When yellow-phase CsI3Sn in No. 62 is calculated with r2SCAN+rVV10, the average partial charge on cesium by Bader partitioning is 0.82 e, the average partial charge on tin by Bader partitioning is 0.98 e and the average partial charge on iodine by Bader partitioning is -0.60 e.
When the lead europium copper fluoride PbEuCu2F8 in No. 97 is calculated with r2SCAN meta-GGA, the formation energy from the elements is -2.67 eV/atom.
We ran HSE06 hybrid DFT on the (111) surface of rubidium rhenium chloride Rb2ReCl6 in No. 225 (5.7 Å thick film) (remark: not the ground state) and found that its net magnetic moment μ is 0.33 Bohr magnetons per atom.
When MgSc6S8 in Fm-3m is calculated with r2SCAN meta-GGA, the elastic tensor component C11 is 216 GPa, the elastic tensor component C12 is 32.2 GPa and the elastic tensor component C44 is 48.8 GPa.
We ran r2SCAN+D3(BJ) on C4HN5 in No. 14 (+1.6% biaxial strain parallel to (010)) and found that its volume is 12.4 Å³/atom. Measurements on unstrained C4HN5 (P21/c) find a volume of 12.52 Å³/atom (110 K, diffraction).
We ran r2SCAN meta-GGA on PbCH5SBr3 in No. 6 and found that its electron effective mass along a direction 4° from [001] is 0.16 mₑ, its electron effective mass along b is 0.82 mₑ and its me* (4° from a*) is 1.1 mₑ.
We ran r2SCAN meta-GGA on the bismuth zinc fluoride Bi2ZnF11 in No. 72 and found that its spectral extent of optical hyperbolicity is 0.67 eV and its average interband ε₂ between 800 and 2500 nm is 1.1.
When CB electrons in C11H16N2O6Zn in No. 1 is calculated with HSE06+SOC (remark: The electrons are so heavy that they may hop rather than move in bands, which the calculation assumes), the absolute Seebeck coefficient S(T = 600 K) at doping level N = 1e+18 cm⁻³ is -752 μV K⁻¹, the absolute Seebeck coefficient S(T = 600 K) at doping level N = 1e+19 cm⁻³ is -553 μV K⁻¹, the absolute Seebeck coefficient S(T = 600 K) at doping level N = 1e+20 cm⁻³ is -354 μV K⁻¹ and the absolute Seebeck coefficient S(T = 600 K) at doping level N = 1e+21 cm⁻³ is -145 μV K⁻¹.
When CaCePa2O8 in I-4m2 is calculated with r2SCAN meta-GGA, the electron effective mass is 16.00 mₑ.
We ran r2SCAN+rVV10 on Sr(001) on top of V-ended V2AlC(0001) and found that its work of interfacial separation per unit area is 1.87 J/m^2, its min(W_sep, 2γ_metal) is 0.837 J/m^2, its wetting angle θ is 0 degrees and its interface spacing is 2.86 Å.
When the Pd-Cu compound Pd5Cu2 in No. 15 is calculated with r2SCAN meta-GGA, the electronic density of states at the Fermi level N(EF) is 1.04 per eV per atom.
When the (0001) surface of Sr-Rh compound Sr3Rh2 in No. 148 is calculated with RPBE (remark: on (0001), nearest to Rh), the RPBE activation energy for N2 dissociation from the gas phase is 1.15 eV, the RPBE activation energy for N2* dissociation is 2.37 eV, the transition-state energy ETS for dissociative adsorption of N2 with the RPBE functional is 1.15 eV and the RPBE dissociative adsorption energy of N2 (adjacent fragments) is 0.57 eV.
We ran HSE06 hybrid DFT on ordered Sr0.5Ca0.5SnO3 in No. 31 and found that its calculated VBM–CBM gap is 3.83 eV.
When C3Sr3Te in No. 187 is calculated with r2SCAN meta-GGA, the density-of-states mass of conduction electrons is 2.6 mₑ, the NC (300 K) is 1.1e+20 cm⁻³, the energy offset of the second conduction band from the first is 0.92 eV, the hole effective mass mh* is 0.72 mₑ, the density of states effective mass of holes is 1.1 mₑ and the effective density of states in the valence band at 300 K is 2.8e+19 cm⁻³.
We ran r2SCAN meta-GGA on C2Li2O4 in No. 14 and found that its energy above the convex hull is 59 meV/atom, its cohesive energy is 5.43 eV/atom and its volumetric mass density is 2.20 g/cc.
We ran r2SCAN+rVV10 on ordered Cs0.4Na0.2Li0.4I in No. 12 and found that its vibrational free energy at 50 K is 17 meV/atom, its vibrational free energy at 100 K is 7 meV/atom, its vibrational free energy at 200 K is -27 meV/atom, its vibrational free energy at 298 K is -73 meV/atom, its vibrational free energy at 600 K is -257 meV/atom and its vibrational free energy at 1000 K is -562 meV/atom.